DFT results

HSE predicts that a chemically disordered alloy of Ag0.35Cu0.65GaTe2 (space group I-42d) has a gap from the valence-band maximum to the conduction-band edge at zone-boundary k = (0.5, 0.5, 0) of 1.59 eV. In the lab, PbTiO3 (P4mm) shows a formation enthalpy of -1194 kJ/mol, or -2.476 eV/atom (298 K, Kubaschewski's thermochemical tables). GGA-PBE gives macedonite (lead titanate) a formation enthalpy of -2.31 eV/atom. HSE gives K2O8RbScV2 (space group P-3m1) a calculated electronic band gap of 4.72 eV. r²SCAN gives Ag2O4SiZn (space group Pc) a refractive index for polarisation parallel to the b-axis of 2.001, a RI for light linearly polarised in the direction θ = 20° (from z), φ = 180° (from x) of 2.013 and a RI for light linearly polarised in the direction θ = 70° (from z), φ = 0° (from x) of 2.019. r²SCAN predicts that F7K3Y (space group Cm) has a spontaneous magnetization of 0.059 T and a spin polarisation at the Fermi level of -100 %. HISS gives MnPt2Co3 (space group C2/m) (+1.5% uniaxial strain along [010]) a mean density of states in a window of roughly ±0.2 eV centred on EF of 0.206 states/eV per atom, a spin polarization around the Fermi energy of -14.17 % and a maximum spin magnetic moment on a single atom of 4.158 μB. HSE predicts that Al2Cl8NaRb (space group R-3) has a calculated Eg^dir of 6.94 eV and a calculated E_gap with SO coupling of 6.91 eV. HSE predicts that N2OSnZn2 (space group I-4m2) has a valence-band Nv*K* at the HSE06 level of 3.0, a mh* in the lightest direction (HSE06) of 1.19 m_e, a largest principal hole effective mass (HSE06) of 1.39 m_e, a minimum same-k energy spacing between the topmost valence band and the next near the valence band maximum in HSE06 of 0.00 eV, an assured p-type complexity factor at the HSE06 level of 3.0 and an assured DOS mass md* for holes from HSE06 of 2.58 m_e. r2SCAN+D3 gives amorphous As20Ge10Se57.4S12.6 (remark: a learned potential made the glass) a form. energy of -0.070 eV/atom. r2SCAN+U gives BaCCuF2O3 (space group P63/m) a spontaneous magnetization of 0.12 T. DFT-LDA gives SZr2 (space group P63/mmc) (+1.5% uniaxial strain parallel to [0001]) a lowest zone-centre optic mode frequency (negative when imaginary) of 75.01 cm⁻¹. HSE gives C22H12MnO8 (space group P-1) a calculated electronic band gap of 3.24 eV.